Simulation summary

cubic strontium disilicide (SrSi2) in P4132, cubic, aluminum-on-silicon substitution, 1 in 16 / PBE+D3 / calculated highest occupied to lowest unoccupied eigenvalue gap 0.000 eV
delafossite AgRhO2 in R-3m, rhombohedral / DD-r2SCANH with spin-orbit coupling / calculated band gap 1.73 eV; vs experiment: band gap = 1.7 eV (powder, diffuse reflectance)